First-principles data

[HSE] Bi2SrO6 (P-31m, no. 162), at a pressure of 7.5 GPa: theoretical smallest valence-to-conduction band gap at the same k-point = 3.218 eV, harmonic average of the effective mass of holes over crystal directions = 3.854 m_0
[r2SCANh] In2Ga2AsSb3 (Pmm2), -1% biaxial strain in the (100) plane: theoretical smallest valence-to-conduction band gap at the same k-point = 0.421 eV
[LDA] AuAgCs2Cl6 (I4/mmm, no. 139), +2.4% [001] uniaxial strain: theoretical smallest valence-to-conduction band gap at the same k-point = 0.284 eV
[r²SCAN] Pb8S5SeTe2 (P2/m, no. 10), +3% [001] uniaxial strain: theoretical smallest valence-to-conduction band gap at the same k-point = 0.485 eV
[HSE] cubic Hf3N4 (I-43d, no. 220): theoretical smallest valence-to-conduction band gap at the same k-point = 1.946 eV [measured: band gap = 2.05 eV (soft X-ray absorption and emission spectroscopy)]
[sX-LDA] BaSe3 (P-421m), +2.4% uniaxial strain along [100]: theoretical smallest valence-to-conduction band gap at the same k-point = 1.503 eV [measured: unstrained BaSe3 (P-421m): smallest direct gap = 1.7 eV (powder, optical absorption edge)]
[HSE] CaLiAs (P6_3/mmc, no. 194): theoretical smallest valence-to-conduction band gap at the same k-point = 2.202 eV
[HSE] CdSn2S2Se (P3m1, no. 156), keeping the Pb2CdS2Se lattice: theoretical smallest valence-to-conduction band gap at the same k-point = 0.793 eV
[HSE] AgScSe2 (I-42d), on the lattice of AgInSe2: theoretical smallest valence-to-conduction band gap at the same k-point = 3.006 eV
[mTASK] InAsO4 (Cmcm, no. 63): theoretical smallest valence-to-conduction band gap at the same k-point = 3.626 eV
[GGA-PBEsol] geikielite (TiMgO3) (R-3, no. 148), -4.5% [0001] uniaxial strain: theoretical smallest valence-to-conduction band gap at the same k-point = 3.659 eV [measured: unstrained TiMgO3 (R-3): band gap = 3.7 eV (298 K)]
[GGA-PBEsol] Al4PAs2Sb (P-42m, no. 111): theoretical smallest valence-to-conduction band gap at the same k-point = 0.513 eV
[BLYP+D3(BJ)] BaP2O4H4 (Ccce, no. 68), -0.5% [001] uniaxial strain (remark: doubtful: it relaxed to a cell whose proportions differ from the given one's by over 8%): theoretical smallest valence-to-conduction band gap at the same k-point = 4.738 eV
[evGW0@r2SCAN] GaAl2P3 (C2221): theoretical smallest valence-to-conduction band gap at the same k-point = 2.249 eV
[HSE] HgTl2SiSe4 (I-42m, no. 121): theoretical smallest valence-to-conduction band gap at the same k-point = 0.799 eV
[HISS] C8H10N2 (P2_1/c, no. 14), at a pressure of 2 GPa: theoretical smallest valence-to-conduction band gap at the same k-point = 8.092 eV, harmonic average of the effective mass of holes over crystal directions = 1.339 m_0
[HSE] Al2GaAs2Sb (I-4m2, no. 119), ε = +2.25% along [100], all other strain components zero: theoretical smallest valence-to-conduction band gap at the same k-point = 1.485 eV
[MN12-L] LaBiO2Se (P21/m), +3% uniaxial strain along [001]: theoretical smallest valence-to-conduction band gap at the same k-point = 2.364 eV
[HSE06+D3(BJ)] La2O2BrI (P4mm, no. 99): theoretical smallest valence-to-conduction band gap at the same k-point = 4.754 eV
[mBJ] Hg3Zn2S2Te3 (Cm, no. 8): theoretical smallest valence-to-conduction band gap at the same k-point = 0.462 eV
[HSE] TiZrPb2O6 (Cm, no. 8): theoretical smallest valence-to-conduction band gap at the same k-point = 3.926 eV
[rVV10] C8H9NOS (P-1, no. 2), at a pressure of 3 GPa: theoretical smallest valence-to-conduction band gap at the same k-point = 3.173 eV
[HSE] Al3InPSb3 (R3m, no. 160), -1% [11-20] uniaxial strain: theoretical smallest valence-to-conduction band gap at the same k-point = 0.973 eV, elastic strain energy = 0.794 meV per atom, uniaxial tensile stress (negative in compression) = -0.900 GPa
[DSH] monoclinic PbBaO3, keeping the SrPbO3 lattice: theoretical smallest valence-to-conduction band gap at the same k-point = 3.813 eV